crystal  symmetry  system  functional  remark  formation enthalpy [eV atom⁻¹]  measured
ZnCa2O3  Cmc21, #36  -  r2SCAN  -  -2.60  -
B2 IrAl  Pm-3m  on the r2SCAN structure  RPA  -  -0.99  formation enthalpy -185.5 kJ/mol (powder, direct synthesis calorimetry)
VCrO4  P2/c, #13  -  r²SCAN+U  -  -2.32  -
InPd2La  P63/mmc, #194  -  r2SCAN  -  -0.85  -
Si2OS3  P2/c, #13  -  r²SCAN+rVV10  -  -1.27  -
PuAg2Rb2Te4  C2/m, #12  -  r²SCAN+rVV10  -  -0.95  -
Sn3AlV12  Fm-3, #202  -  SevenNet-l3i5 (machine-learned potential)  -  -0.09  -
CoCuGe  P4/nmm  -  r2SCAN  -  0.04  -
Li2ScSb  P4/mmm, #123  -  OFR2  -  -0.58  -
RhPdO4  P21/c, #14  -  r2SCAN  -  -0.69  -
Al2GaInO6  C2/c, #15  -  r2SCAN  -  -2.54  -
Cs2RuBrCl5  I4mm  -  PBEsol  -  -1.31  -
TlLa2RbSe4  P-6m2, #187  -  r2SCAN  -  -1.88  -
Li2MgB3  P63/mmc  -  rev-vdW-DF2  -  -0.10  -
Al5AsP4  Cmc21, #36  -  r²SCAN+rVV10  -  -0.70  -
skutterudite IrAs3  -  -  r2SCAN  -  -0.49  -
InNb8Na  P4mm, #99  -  r²SCAN+rVV10  -  -0.01  -
Mn4NbTaHf2  P4/mmm, #123  1:1 superlattice  PBEsol  -  -0.21  -
Mo6Ru7  R-3m  -  r²SCAN+rVV10  -  0.16  -
InPdPt  C2/m, #12  -  r2SCAN  -  -0.53  -
AuTa2C  P63/mmc, #194  -  r2SCAN  -  -0.49  -
VCa3N3  Cmcm, #63  -  PET-OMat-S (machine-learned potential)  -  -1.11  -
SnAlTa  Imma, #74  -  HSE06  -  0.02  -
In3Ag2  P-3m1, #164  -  r2SCAN  -  0.00  -
ThOs4Sb12  Im-3  -  r2SCAN  -  -0.22  -
K4SbBr  C2/c, #15  -  r²SCAN+rVV10  -  -0.96  -
Pt5NiMn2  Pbam, #55  -  r2SCAN  -  -0.49  -
Sn2Ga4Zn5Mg4O18F2  I-4, #82  -  r2SCAN  -  -2.20  -
Be3Hf2  Cmcm, #63  -  r2SCAN  -  -0.16  -
Co4VSc3  R-3m, #166  -  r2SCAN  doubtful  -0.26  -
HfLi2S3  C2/m, #12  -  r2SCAN  -  -1.74  -
Al3CuSiAs4Te  P1, #1  -  r2SCAN  -  -0.40  -